Calculations on MgZnO2 (P3m1) (+0.75% biaxial strain in the (0001) plane) with PBEsol yield a lattice constant a of 3.290 Å, a lattice constant c of 5.075 Å, a density of 4.248 g/cm³, a mean distance to the nearest neighbour of 1.977 Å, a shortest distance from Mg to its first shell of neighbours of 1.970 Å and a longest distance from Mg to its first shell of neighbours of 1.994 Å. With PBEsol, we obtain for B2 ruthenium monoaluminide a lattice constant a of 2.980 Å, a density of 8.038 g/cm³, a mean distance to the nearest neighbour of 2.580 Å and a shortest distance between two atoms of 2.580 Å. Experimentally, it has a = 2.992 Å (quoted from Fleischer et al.) and a density of 7.87 g/cm³ (CsCl type (B2), theoretical density).